Calculated properties

Compound & Space group & System & Functional & Result & expt. \\
\hline
silicon-antimony-tellurium glass (20 at.% Si, 8 at.% Sb and 72 at.% Te) & - & - & a learned potential & dens. 4.887 g/cm³; atomic density 27.446 atoms/nm³; average coordination number 2.599 & - \\
theta-Al2O3 & C2/m & -0.5% uniaxial strain along [010] & HSE06+BSE & lowest direct exciton binding energy 0.550 eV; E_opt (first bright exciton) 6.337 eV; refractive index at 589 nm including excitonic effects 1.773 & unstrained Al2O3 (R-3c): exciton binding = 0.13 eV (from a model of the critical points, by vacuum ultraviolet spectroscopy); unstrained Al2O3 (ruby, R-3c): refractive index = 1.77 (ruby) \\
monoclinic La2NbO8Ta & Cm & - & DD-r²SCANH with spin-orbit coupling & DD-r2SCANH minimum direct gap minus fundamental gap 0.18 eV & - \\
monoclinic AsMg2P3Si2 & C2 & - & DD-RSH-CAM & theoretical maximum gap around the Fermi energy 2.082 eV; theoretical HOMO-LUMO gap 2.082 eV & - \\